## LiTa3O8 [P21/c]
HSE06 hybrid DFT results
mean atomic volume: 11.5 A^3/atom
measured: LiTa3O8 (C2/c): volume 11.41 Å³/atom (diffraction)

## RhZr3 [I-42m], ISPIN = 1
r2SCAN meta-GGA results
mean atomic volume: 20.6 A^3/atom

## SF4 [P-421m]
HSE06+D3 results
mean atomic volume: 17.0 A^3/atom

## Mn4RuGe [Cmmm]
r2SCAN meta-GGA results
mean atomic volume: 14.2 A^3/atom

## Ag3TeO4F [P-43m]
r2SCAN meta-GGA results
mean atomic volume: 15.7 A^3/atom

## Ba2Ir2Zn3Ga [Cm]
r2SCAN meta-GGA results
mean atomic volume: 23.0 A^3/atom

## SnIn3Ba2 [Cm]
r2SCAN meta-GGA results
mean atomic volume: 33.3 A^3/atom

## Zn8S5Se2Te [P3m1], biaxial ε∥ = +0.75%, (0001) plane
r2SCAN meta-GGA results
mean atomic volume: 21.6 A^3/atom

## LaY2LuO6 [P3m1]
HSE06 hybrid DFT results
mean atomic volume: 14.0 A^3/atom

## SnNaAs [P63mc]
r2SCAN meta-GGA results
mean atomic volume: 27.3 A^3/atom

## ZrTaC2 [P-3m1]
HSE06 hybrid DFT results
mean atomic volume: 11.9 A^3/atom

## Al6Ir2CoTi3 [Cmmm]
OFR2 results
mean atomic volume: 14.4 A^3/atom